First-principles data

TaDyO₄ [No. 13] by r²SCAN shifted to the HSE06 gap -> n(0) 2.04, electronic dielectric constant 4.16, n(589 nm) 2.07, Δn (long-wavelength limit) 0.112, optical birefringence at 589 nm 0.122, Abbe's number 44 [measured: electronic permittivity 4.66 (M'-type fergusonite, P2/a, ceramic, 300 K, infrared reflectivity fit)]
TiCrSbO₆ [No. 102] by r²SCAN+U shifted to the HSE06 gap -> n(0) 2.17, electronic dielectric constant 4.70, n(589 nm) 2.24, Δn (long-wavelength limit) 0.141, optical birefringence at 589 nm 0.149, Abbe's number 23
tetragonal tungsten bronze Ta₄ZrBa₃O₁₅ by r²SCAN shifted to the HSE06 gap -> n(0) 2.09, electronic dielectric constant 4.35, n(589 nm) 2.14, Δn (long-wavelength limit) 0.037, optical birefringence at 589 nm 0.045, Abbe's number 29
GaTeBr [No. 36] by r²SCAN+rVV10 shifted to the HSE06 gap -> n(0) 2.49, electronic dielectric constant 6.19, n(589 nm) 2.69, Δn (long-wavelength limit) 0.197, optical birefringence at 589 nm 0.308, Abbe's number 8.8
InBiBa₂O₆ [No. 201] by r²SCAN shifted to the HSE06 gap -> n(0) 2.25, electronic dielectric constant 5.08, n(589 nm) 2.29, direct absorption onset at α = 1 μm⁻¹ 1.53 eV, computed onset energy in excess of the band gap Eg 0.41 eV, direct absorption onset at α = 10 μm⁻¹ 2.69 eV
PaLaGe₂O₈ [No. 119] by r²SCAN shifted to the HSE06 gap -> n(0) 1.94, electronic dielectric constant 3.77, n(589 nm) 1.99, Δn (long-wavelength limit) 0.081, optical birefringence at 589 nm 0.087, Abbe's number 30
FeOF [No. 14] by r²SCAN+U shifted to the HSE06 gap -> n(0) 2.00, electronic dielectric constant 3.98, n(589 nm) 2.08, Δn (long-wavelength limit) 0.123, optical birefringence at 589 nm 0.156, Abbe's number 16
CsRb3Np2S6 [C2/m] by r²SCAN+rVV10 shifted to the HSE06 gap -> n(0) 2.13, electronic dielectric constant 4.55, n(589 nm) 2.29, Δn (long-wavelength limit) 0.198, optical birefringence at 589 nm 0.303, direct absorption onset at α = 1 μm⁻¹ 2.30 eV